Calculated properties

cubic RhMn3B [Pm-3m]; r2SCAN; K_0: 112 GPa
rhombohedral Zn2Ti5C3 [R-3m]; r2SCAN; K_0: 145 GPa
tetragonal BiY2 [I4/mmm]; r2SCAN+rVV10; K_0: 56 GPa
orthorhombic Ir2CsB2 [Fddd]; r2SCAN+rVV10; K_0: 142 GPa
cubic PbCsBO3 [P213]; r2SCAN; K_0: 17 GPa
orthorhombic CsNa3P4O12·4H2O [Imm2]; r2SCAN; K_0: 30 GPa
tetragonal Al2Pd5Tb [I4/mmm]; r2SCAN; K_0: 149 GPa
tetragonal TaTiSi2Sb2 [P4mm]; r2SCAN; K_0: 131 GPa
Ag3VSe3S [R3m]; r2SCAN+rVV10; K_0: 25 GPa
orthorhombic Bi2InCa3N [Immm]; r2SCAN+rVV10; K_0: 52 GPa
tetragonal LuBaTe2F [P4/mmm]; PET-MAD-S 1.6 (machine-learned potential); K_0: 51 GPa
tetragonal Ga3Zn4PdSr2 [P-4m2]; r2SCAN; K_0: 64 GPa
Gd7Pt2Te2 [Imm2]; r2SCAN; K_0: 63 GPa
orthorhombic Mo7Sc16AuO48 [Fmmm]; r2SCAN; K_0: 187 GPa
hexagonal InSc2Te [P63/mmc], on the lattice of Sc2InSe; PBEsol; K_0: 104 GPa
Zn2SiTe4 [I-4]; r2SCAN+rVV10; K_0: 40 GPa
α-NbO2 [I41/a]; HSEsol; K_0: 260 GPa [experiment: bulk modulus = 235.8 GPa (tetragonal, 298 K, adiabatic, Hill average from single-crystal constants, ultrasonic pulse)]
trigonal Pb2CaTe3 [P-3m1], on the lattice of SrPb2Te3; HSE06; K_0: 33 GPa
hexagonal Bi2AuPdBa2 [P-6m2]; r2SCAN+rVV10; K_0: 49 GPa
monoclinic CuPd3Ni2 [C2/m]; r2SCAN; K_0: 173 GPa
rhombohedral K2CaC2O6 [R-3m]; revPBE, Reuss's bound, as under hydrostatic pressure; K_0: 23 GPa [experiment: bulk modulus = 46.9 GPa (single crystal, 295 K, single-crystal and powder synchrotron XRD in a diamond anvil cell)]
tetragonal Ir4Cr3W [I4/mmm]; r2SCAN; K_0: 240 GPa
tetragonal Cu4SrAsP2 [P4/mmm]; r2SCAN; K_0: 99 GPa
tetragonal CuPt3Hf2 [P4mm]; r2SCAN; K_0: 194 GPa
trigonal Al2CuSiBS7 [P31]; r2SCAN; K_0: 49 GPa
trigonal MgPbTeO6 [P-31c]; r2SCAN; K_0: 150 GPa
tetragonal Zn4Ag5Ta [P4/mmm]; MACE-MPA-0 (machine-learned potential); K_0: 89 GPa
orthorhombic Ga5Au3Sc2 [Cmc21]; r2SCAN; K_0: 109 GPa
monoclinic Zr3ON [C2/m]; r2SCAN; K_0: 186 GPa
Ba2BiAs [Cmcm]; r2SCAN+rVV10; K_0: 32 GPa
BaPbF6 [R-3m]; r2SCAN; K_0: 54 GPa
trigonal AlLiGe2Si5As2 [P3m1]; r2SCAN; K_0: 62 GPa